Q: What does DFT-r2SCAN give for In4PN2Sb in Pm?
A: The lattice parameter a is 5.534 angstrom, the b-axis length is 3.855 angstrom, the unit cell dimension c is 8.128 angstrom, the mass density is 6.129 g/cc, the average nearest-neighbor distance ⟨d_NN⟩ is 2.302 angstrom and the β (conventional cell) is 90.39 degrees.

Task: estimate the DFT-r2SCAN result for hexagonal aluminum vanadium nitride AlV₈N₉ in #194.
Answer: E_f -1.35 eV per atom

Task: estimate the DFT-PBEsol result for trigonal Ba₃OS₂ in #164.
Answer: conduction-band effective mass 0.45 m0

Task: estimate the r2SCAN+rVV10 shifted to the HSE06 gap result for triclinic barium bismuth fluoride BaBi₂F₁₂ in #2.
Answer: long-wavelength refractive index 1.62, ε_inf 2.62, real refractive index (589 nm) 1.64, long-wavelength refractive-index anisotropy 0.028, Δn at 589 nm 0.030 and Abbe coefficient 38

Q: What does DFT-r2SCAN give for orthorhombic Sc-Pt-Au-Ga compound Sc₂PtAuGa₄ in #38?
A: The reflectance (λ = 450 nm) is 53 %, the reflectance (λ = 550 nm) is 54 %, the reflectance (λ = 633 nm) is 55 % and the reflectance (λ = 650 nm) is 54 %.

Q: What does r2SCAN+U give for monoclinic Cu₂CoSiO₅ in #12?
A: The maximum local magnetic moment is 2.52 μ_B, the magnetisation μ_0M is 0.00 T and the energy of the lowest non-ferromagnetic order relative to the ferromagnetic state is -19 meV per magnetic atom.

Task: estimate the r2SCAN+U result for monoclinic FeSn(PO₄)₂ in #11.
Answer: pressure derivative of the highest mode frequency 3.8 cm-1/GPa, mode Grüneisen parameter γ(ω_max) 0.15, minimum phonon Gruneisen parameter with a low-frequency cutoff of 50 cm-1 0.0 and bulk modulus (K) 48 GPa

Task: estimate the DFT-r2SCAN result for tetragonal copper gallium selenide CuGa₂Se₄ in #121.
Answer: plasma frequency ω_p 2.64 eV, root mean square (RMS) electron velocity on the Fermi surface 3.33 ×10⁵ m/s, product of electrical resistivity ρ and carrier mean free path λ 24.3 ×10⁻¹⁶ Ω m², plasma frequency along the direction where it is lowest 1.82 eV, largest principal plasma frequency 2.97 eV and ρλ product along the best axis 20.0 ×10⁻¹⁶ Ω m²

Task: estimate the r2SCAN+rVV10 with HSE06 band edges result for the Te(Cd) defect in trigonal cadmium zinc telluride CdZnTe₂ in #156 (Δμ at the growth limit of lowest defect ΔH_f) (remark: further charges may be stable).
Answer: E_form (E_F at midgap) 1.55 eV

Task: estimate the DFT-r2SCAN result for monoclinic rhodium diantimonide in #14 (uniaxially strained by -2.4% along [100]).
Answer: lattice parameter a 6.497 angstrom, b-axis length 6.633 angstrom, unit cell dimension c 6.725 angstrom, mass density 8.752 g/cc, average nearest-neighbor distance ⟨d_NN⟩ 2.620 angstrom and minimum first-shell coordination distance d_min of Sb 2.599 angstrom
Measurements on RhSb2 (P21/c) find a = 6.616, b = 6.56, c = 6.686 Å (powder, on the paper's own axes). Measurements on unstrained RhSb2 (arsenopyrite, P21/c) find a density of 8.89 g/cm³ (298 K).

Task: estimate the DFT-r2SCAN result for orthorhombic calcium copper oxide CaCuO₂ in #63 (evaluated at temperature T = 600 K).
Answer: median v_g (heat carriers, lowest-κ direction) 2.3 km/s and median phonon scattering time for heat-carrying modes in the direction of poorest heat conduction 1.6 ps

Q: What does r2SCAN+U+rVV10 give for triclinic cesium mercury manganese bromide CsHg₂MnBr₈ in #2?
A: The m_h* (3° from c) is 0.98 m0, the hole effective mass along a direction 13° from [110] is 1.7 m0 and the hole effective mass along a direction 6° from [11̄0] is 8.1 m0.